{"formula": "Al3 Rh2 Ti1", "sg": "P4/mmm, No. 123", "case": "+1.5% biaxial strain in the (001) plane", "xc": "PBEsol", "volume [Å3/atom]": 14.2}
{"formula": "F3 Li1", "sg": "R-3m, No. 166", "xc": "WC", "remark": "doubtful: it relaxed to a cell whose proportions differ from the given one's by over 8%", "volume [Å3/atom]": 10.8}
{"formula": "Li2 Na1 O4 P1", "sg": "Pnma, No. 62", "measured": "volume = 10.57 Å³/atom (diffraction)", "xc": "r2SCAN", "volume [Å3/atom]": 10.4}
{"formula": "Ba2 C1 F2 N2", "sg": "Cmce, No. 64", "xc": "r2SCAN", "volume [Å3/atom]": 17.8}
{"formula": "Bi1 I6 In2 Rb1", "sg": "R3, No. 146", "xc": "r2SCAN+rVV10", "volume [Å3/atom]": 46.2}
{"formula": "F4 Gd1 Na1", "sg": "I4_1/amd, No. 141", "xc": "r2SCAN", "volume [Å3/atom]": 13.6}
{"formula": "Br4 Cs2 I2 Ta1", "sg": "I4/mmm, No. 139", "xc": "r2SCAN", "remark": "doubtful: two programs disagree under PBEsol", "volume [Å3/atom]": 38.7}
{"formula": "In1 Ir1 Y2", "sg": "P4/mmm, No. 123", "xc": "AM05", "volume [Å3/atom]": 22.7}
{"formula": "Ag", "sg": "Fm-3m, No. 225", "case": "+1.5% biaxial strain in the (111) plane", "measured": "unstrained Ag (Fm-3m): volume = 17.05 Å³/atom (293 K, diffraction)", "xc": "r2SCAN", "volume [Å3/atom]": 17.6}
{"formula": "Ge1 Rh1 Sc1", "sg": "Pnma, No. 62", "xc": "r2SCAN", "volume [Å3/atom]": 16.6}
{"formula": "C4H7I2NTe2", "sg": "Cc, No. 9", "xc": "PBEsol", "volume [Å3/atom]": 16.6}
{"formula": "Zr6MoCl12", "sg": "R-3", "xc": "r2SCAN", "volume [Å3/atom]": 25.9}
{"formula": "N3 Nb2 Ti2", "sg": "I4/mmm, No. 139", "xc": "HSEsol", "volume [Å3/atom]": 11.0}
{"formula": "Na2AlF6", "sg": "P21/c", "xc": "r2SCAN", "volume [Å3/atom]": 13.2}
{"formula": "AgVO4", "sg": "C2/c", "xc": "r2SCAN", "volume [Å3/atom]": 15.4}
{"formula": "C1 Ni1 Y1", "sg": "P4_2/mmc, No. 131", "xc": "r2SCAN", "volume [Å3/atom]": 15.1}
{"formula": "Pd9 Te1 V2", "sg": "P4/mmm, No. 123", "xc": "r2SCAN", "volume [Å3/atom]": 15.3}
{"formula": "Mo4 Na4 O16 Pu1", "sg": "I4_1/a, No. 88", "xc": "r2SCAN", "volume [Å3/atom]": 14.9}
{"formula": "Cu3 Ta2", "sg": "I4/mmm, No. 139", "xc": "OFR2", "volume [Å3/atom]": 14.0}
{"formula": "D019 Ni3In", "xc": "r2SCAN", "volume [Å3/atom]": 12.7}
{"formula": "Ir1 Sn2", "sg": "Fm-3m, No. 225", "case": "-1.5% biaxial strain in the (110) plane", "measured": "unstrained Ir1 Sn2 (Fm-3m): volume = 21.22 Å³/atom (diffraction)", "xc": "PBEsol", "volume [Å3/atom]": 20.9}
{"formula": "CaPdAg4", "sg": "F-43m", "xc": "MACE-MPA-0 (machine-learned potential)", "volume [Å3/atom]": 20.2}
{"formula": "ScV2", "sg": "P6/mmm", "case": "+3% biaxial strain in the (0001) plane", "xc": "HSE06", "volume [Å3/atom]": 16.9}
{"formula": "Al1 Ga2 N3", "sg": "I-4m2, No. 119", "case": "at 2.5 GPa", "xc": "PET-OMAD-S (machine-learned potential)", "volume [Å3/atom]": 10.9}
{"formula": "ordered In0.25Al0.75Sb", "sg": "Pmm2, No. 25", "case": "-1.6% uniaxial strain along [100]", "xc": "vdW-DF2", "volume [Å3/atom]": 33.6}
{"formula": "Mo1 Pt2", "sg": "Immm, No. 71", "measured": "volume = 14.77 Å³/atom (diffraction)", "xc": "HSE12s", "volume [Å3/atom]": 14.8}
{"formula": "Rb2La2PaS6", "sg": "C2/m", "xc": "r2SCAN+rVV10", "volume [Å3/atom]": 32.2}
{"formula": "BaCaN12", "sg": "Pm", "xc": "vdW-DF-cx", "volume [Å3/atom]": 14.4}
{"formula": "Ca2 Fe2 K1 La2 O12 Sb1 Ti1", "sg": "P-1, No. 2", "xc": "r2SCAN", "volume [Å3/atom]": 13.7}
{"formula": "YNiRh2B", "sg": "P4/mmm", "xc": "r2SCAN", "volume [Å3/atom]": 13.9}
{"formula": "Rh8 Zn1", "sg": "I4/mmm, No. 139", "xc": "r2SCAN", "volume [Å3/atom]": 13.8}
{"formula": "Ir5 La1 Si2", "sg": "Immm, No. 71", "xc": "r2SCAN", "volume [Å3/atom]": 16.2}